Calculated properties

* CsCaIrCl6 (P312): hybrid DFT (HSE06) calculated smallest direct gap 3.88 eV, calculated band gap in the presence of spin-orbit coupling 3.64 eV, calculated minimum direct band gap with spin-orbit coupling 3.64 eV
* BaZrO₃ (barium zirconate) (I4/mcm): DFT (r2SCAN) (remark: without LO-TO splitting) highest Γ-point phonon frequency 798 1/cm [lab value: BaZrO3 (cubic perovskite, Pm-3m): highest zone-centre phonon = 516 cm⁻¹ (single crystal, infrared reflectivity with Kramers-Kronig analysis)]
* Ta₂Hf₂S₅Se₃ (P3m1): LAK average DOS within approximately ±0.4 eV of the Fermi level 0.324 states/eV per atom
* C₁₀H₂₄P₂O₄ (C2/m), +2% uniaxial strain along [001]: RS-DDH calculated smallest direct gap 7.109 eV
* MgZrSe2 (P63/mmc): SevenNet-l3i5 (machine-learned potential) heat of formation -1.19 eV per atom
* CeCsF₅ (P2₁/c), (001)-oriented surface, top layer CsF, then Cs, from the bulk band edges: hybrid DFT (HSE06) surface electron affinity 5.06 eV
* BaPdZn2 (R-3m): DFT (r2SCAN) unscreened plasma energy of the conduction electrons 4.74 eV, minimum unscreened ħω_p over polarizations 2.64 eV, energy of the lowest plasmon mode 6.51 eV, localised surface plasmon Q factor (−ε1/ε2) for 633 nm light 0.80, total solar absorptance of an opaque surface 38 %, daylight transmittance of a 10 nm film 46 %
* CdCuDy (P6̄2m): DFT (r2SCAN) colour parameter L* 78, CIELAB a* -6, b* (CIELAB color) -3, C* 7
* Al₃RuFe₂ (P4/mmm): SevenNet-l3i5 (machine-learned potential) compression modulus 186 GPa
* Nb₅Ta (Cmmm): DFT (r2SCAN) (remark: metallic, and in good metals electrons carry most of the heat) carrier thermal conductivity at room temperature according to the Wiedemann–Franz law 32 W/m-K, Pugh's ductility index (B/G) 5.57, longitudinal wave velocity 4.74 km/s, shear wave velocity 1.80 km/s, mean sound velocity vm 2.05 km/s, T_Debye 232 K, minimum lattice thermal conductivity κ_min 0.68 W/m-K
* åkermanite-type CoBa₂Ge₂O₇, diffusion of interstitial barium, ion charge: 2, path: the easiest: r2SCAN+U on a learned potential's paths migration barrier 0.74 eV
* Zn₁₆Si₇CO₄₀ (Cm), (111̄)-oriented surface: DFT (r2SCAN) specific surface energy 0.85 J/m^2
* V₄Cu₃CaO₁₂ (R3̄): r2SCAN+U calculated bandgap energy 0.00 eV
* V₂Nb₂SrO₁₁ (R3̄m): DFT (r2SCAN) Pugh's ductility index (B/G) 2.38, longitudinal wave velocity 6.39 km/s, shear wave velocity 3.31 km/s, mean sound velocity vm 3.71 km/s, T_Debye 448 K, minimum lattice thermal conductivity κ_min 1.2 W/m-K
* YSc2Sb (Cmcm): r2SCAN+rVV10 compression modulus 71 GPa
* CoPt3 (Pm-3m), -3% biaxial strain in the (001) plane: hybrid DFT (HSE06) (remark: without LO-TO splitting) highest Γ-point phonon frequency 224 1/cm